First-principles data

## orthorhombic CuGeO3, Ag replacing Ge (Ag_Ge), site fraction 1/8
r²SCAN+D3(BJ) results
remark: not the ground state
a-axis lattice constant: 8.172 Å
lattice parameter b: 2.943 Å
unit-cell edge length c: 4.833 Å
average bond length at the dopant site (4 nearest neighbors): 2.111 Å
change in cell volume per atom: -0.985 %

## rock-salt CsH [Fm-3m]
DFT (r2SCAN) results
a-axis lattice constant: 6.376 Å
experiment: a = 6.39 Å (powder, 300 K)

## Pt5Cd [P4/mmm]
DFT (r2SCAN) results
a-axis lattice constant: 2.816 Å
unit-cell edge length c: 11.96 Å
calculated density: 19.04 g/cm3
average nearest-neighbor distance: 2.792 Å

## CoIn2TiO6 [R3], (0001)-plane biaxial strain: +2.25%
DFT (PBEsol) results
a-axis lattice constant: 5.405 Å
unit-cell edge length c: 13.69 Å
calculated density: 6.220 g/cm3
average nearest-neighbor distance: 2.003 Å
shortest Ti–X distance (X in the first shell): 1.914 Å
longest Ti–X distance (X = first-shell neighbor): 2.097 Å

## AsS [C2/c], at 6 GPa
HSE06+D3 results
a-axis lattice constant: 9.304 Å
lattice parameter b: 8.401 Å
unit-cell edge length c: 8.498 Å
calculated density: 4.404 g/cm3
average nearest-neighbor distance: 2.215 Å
shortest S–X distance (X in the first shell): 2.209 Å
experiment: AsS (beta (high-temperature polymorph), monoclinic C2/c): a = 9.962, b = 9.313, c = 8.871 Å (single crystal, single-crystal X-ray diffraction, on the paper's own axes); AsS (pararealgar, P21/c) at ambient pressure: density = 3.52 g/cm³

## GaCl3 [P21/c], at 8 GPa
rev-vdW-DF2 results
a-axis lattice constant: 5.519 Å
lattice parameter b: 9.533 Å
unit-cell edge length c: 5.919 Å
calculated density: 3.763 g/cm3
average nearest-neighbor distance: 2.178 Å
mean bond length between the Ga site and its 4 nearest neighbours: 2.245 Å
experiment: GaCl3 (triclinic, P-1) at ambient pressure: density = 2.47 g/cm³

## ScAgGaSn [Pmmm]
DFT (r2SCAN) results
a-axis lattice constant: 4.155 Å
lattice parameter b: 4.316 Å
unit-cell edge length c: 4.341 Å
calculated density: 7.281 g/cm3
average nearest-neighbor distance: 2.995 Å

## Sc4Ru3Pd [P4/mmm]
DFT (r2SCAN) results
a-axis lattice constant: 4.535 Å
unit-cell edge length c: 6.442 Å